DFT results

TlPtSbO6 [P312]
functional: TM
formation enthalpy: -1.1 eV atom⁻¹

FeTa3N6 [Cm]
functional: r²SCAN
formation enthalpy: -0.9 eV atom⁻¹

Hf6Co16Si7 [Fm-3m]
functional: r²SCAN
formation enthalpy: -0.6 eV atom⁻¹

BaLa2O4 [C2/c]
functional: r²SCAN
formation enthalpy: -3.4 eV atom⁻¹

Zn2P2S6 [C2/m]
functional: revTPSS
formation enthalpy: -0.4 eV atom⁻¹

Ni5Nb(PO4)6 [R3]
functional: r2SCAN+U
formation enthalpy: -2.0 eV atom⁻¹

BaSrB2Se5 [P1]
functional: r²SCAN
formation enthalpy: -1.1 eV atom⁻¹

NiIn2 [Fm-3m]
functional: r²SCAN
formation enthalpy: -0.2 eV atom⁻¹

Nb6WPt [I4/mmm]
functional: r²SCAN
formation enthalpy: -0.2 eV atom⁻¹

γ-LiAlO2
functional: vdW-DF-cx
formation enthalpy: -2.8 eV atom⁻¹
expt.: formation enthalpy = -1190 kJ/mol (298 K, Kubaschewski's thermochemical tables)

HfNb2Si [Cmcm]
functional: r²SCAN
formation enthalpy: -0.5 eV atom⁻¹

ZnCd2SeTe2 [P3m1]
functional: r²SCAN
remark: doubtful: it includes the strain energy of another functional's geometry
formation enthalpy: -0.6 eV atom⁻¹

Au5ZnAl2 [Cmmm]
functional: GGA-PBEsol
formation enthalpy: -0.3 eV atom⁻¹

Sr6CaSn(BO3)6 [R-3]
functional: r²SCAN
formation enthalpy: -3.0 eV atom⁻¹

VRu [P4/mmm]
functional: rMS-RPBEl
formation enthalpy: -0.3 eV atom⁻¹

MgSb2O6 [P-31m]
functional: PBEsol+D3(BJ)
remark: doubtful: it includes the strain energy of another functional's geometry
formation enthalpy: -1.8 eV atom⁻¹
expt.: MgSb2O6 (P42/mnm): formation enthalpy = -1733 kJ/mol (at 298 K, from the Gibbs energy and entropy)

ideal beta-cristobalite GaPO4
functional: HSE
formation enthalpy: -2.3 eV atom⁻¹
expt.: GaPO4 (trigonal, P3121): formation enthalpy = -1413 kJ/mol

ErVO4 [I41/amd]
functional: MS2
formation enthalpy: -3.1 eV atom⁻¹

Ba3Zn2 [P-3m1]
functional: AM05
formation enthalpy: 0.0 eV atom⁻¹

Y2ScN2 [Cm]
functional: r2SCAN+rVV10
formation enthalpy: -1.6 eV atom⁻¹

La2IrRh [Fm-3m]
functional: vdW-DF-cx
remark: doubtful: it includes the strain energy of another functional's geometry
formation enthalpy: -0.6 eV atom⁻¹

MgIn4SnSe8 [R3m]
functional: r2SCAN+rVV10
formation enthalpy: -0.7 eV atom⁻¹

ReCo2Ir [Cmcm]
functional: r²SCAN
formation enthalpy: 0.0 eV atom⁻¹

MgPd5As2 [C2/m]
functional: r²SCAN
formation enthalpy: -0.4 eV atom⁻¹